First-principles data

* monoclinic NiMgP₂O₇ [C2, No. 5]: r²SCAN-L maximum spin magnetic moment on a single atom 1.688 μ_B
* Rb2ReBr6 [Fm-3m]: revTPSS (remark: not the ground state) maximum spin magnetic moment on a single atom 2.351 μ_B
* tetragonal V₂Ba₂Se₂OF₂ [I4/mmm, No. 139]: HSE06 hybrid DFT (remark: not the ground state) maximum spin magnetic moment on a single atom 2.382 μ_B
* rhombohedral RuLaBa₂O₆ [R3̄, No. 148]: rSCAN (remark: not the ground state) maximum spin magnetic moment on a single atom 2.111 μ_B [expt.: RuLaBa2O6 (P-1): ordered moment = 1.96 μB (powder, for Ru, neutron diffraction)]
* monoclinic InCrCu₂O₄ [C2/m, No. 12]: HSEsol (remark: not the ground state) maximum spin magnetic moment on a single atom 2.903 μ_B
* cubic CrLiK₂F₆ [Fm3̄m, No. 225]: LMBJ maximum spin magnetic moment on a single atom 2.718 μ_B
* trigonal MnScAgCl₆ [P312, No. 149], in the KScMnCl₆ lattice: revPBE0 maximum spin magnetic moment on a single atom 4.677 μ_B
* tetragonal Ga₅NiU [P4/mmm, No. 123]: HSE06 hybrid DFT (remark: not the ground state; doubtful) maximum spin magnetic moment on a single atom 1.859 μ_B
* molysite (FeCl₃): r²SCAN+rVV10 (remark: not the ground state) maximum spin magnetic moment on a single atom 4.039 μ_B [expt.: ordered moment = 4.3 μB (for Fe, 4.2 K)]
* EuMgBi2 [I4/mmm]: HISS maximum spin magnetic moment on a single atom 7.015 μ_B
* trigonal InZnMoF₆ (112̄0) surface [P312, No. 149], 11.0 Å slab: DFT-LDA maximum spin magnetic moment on a single atom 2.528 μ_B
* tetragonal Pd₁₂MnHf₃ [P4/mmm, No. 123], shear strain of +3% between the [001] and [110] directions: HISS (remark: doubtful: the result may have an error that comes from the set-up or the analysis) maximum spin magnetic moment on a single atom 4.614 μ_B
* monoclinic MnMg₂Cl₆ [C2/m, No. 12], ferromagnetic (110) planes stacked antiferromagnetically: HSE06 hybrid DFT maximum spin magnetic moment on a single atom 4.564 μ_B
* tetragonal Mn₂Sr₂OSe₂F₂ [I4/mmm, No. 139], ferromagnetic (101) planes stacked antiferromagnetically: r2SCAN meta-GGA maximum spin magnetic moment on a single atom 4.367 μ_B, total energy relative to the ferromagnetically initialized calculation -156.7 meV per Mn atom
* rhombohedral NbFeBiSrO₆ [R3, No. 146]: rSCAN maximum spin magnetic moment on a single atom 3.640 μ_B
* Mn2CoAl [F-43m], +3% shear strain between [110] and [001]: WC (remark: doubtful: the run may have ended in a false, metastable or unconverged electronic or spin state) maximum spin magnetic moment on a single atom 3.182 μ_B
* rhombohedral CdEu₄STe₄ [R3m, No. 160]: HSE06 hybrid DFT maximum spin magnetic moment on a single atom 6.966 μ_B
* tetragonal CrCa₂O₄ [I4/mmm, No. 139], ferromagnetic (101) planes stacked antiferromagnetically: HSE06 hybrid DFT maximum spin magnetic moment on a single atom 2.005 μ_B
* hexagonal MnLa₄OS₆ [P6₃mc, No. 186]: r2SCAN meta-GGA (remark: not the ground state) maximum spin magnetic moment on a single atom 4.398 μ_B
* triclinic GaFe₂AgTe₄ [P1, No. 1]: HSE06 hybrid DFT (remark: not the ground state) maximum spin magnetic moment on a single atom 3.542 μ_B
* hexagonal AmI₃ [P6₃/m, No. 176]: r2SCAN meta-GGA maximum spin magnetic moment on a single atom 6.293 μ_B
* La4TiPS2 [P2/m]: DFT-LDA (remark: doubtful: differences from other cells or methods may come from unequal k-meshes, smearings or other settings) maximum spin magnetic moment on a single atom 1.619 μ_B
* xenotime HoPO₄ (110) surface, 7.3 Å slab: HSE06 hybrid DFT maximum spin magnetic moment on a single atom 3.936 μ_B
* rhombohedral GaNbF₆ [R3̄, No. 148], Zr-for-Nb substitution, 1 of 4 replaced: DFT (PBEsol) maximum spin magnetic moment on a single atom 0.131 μ_B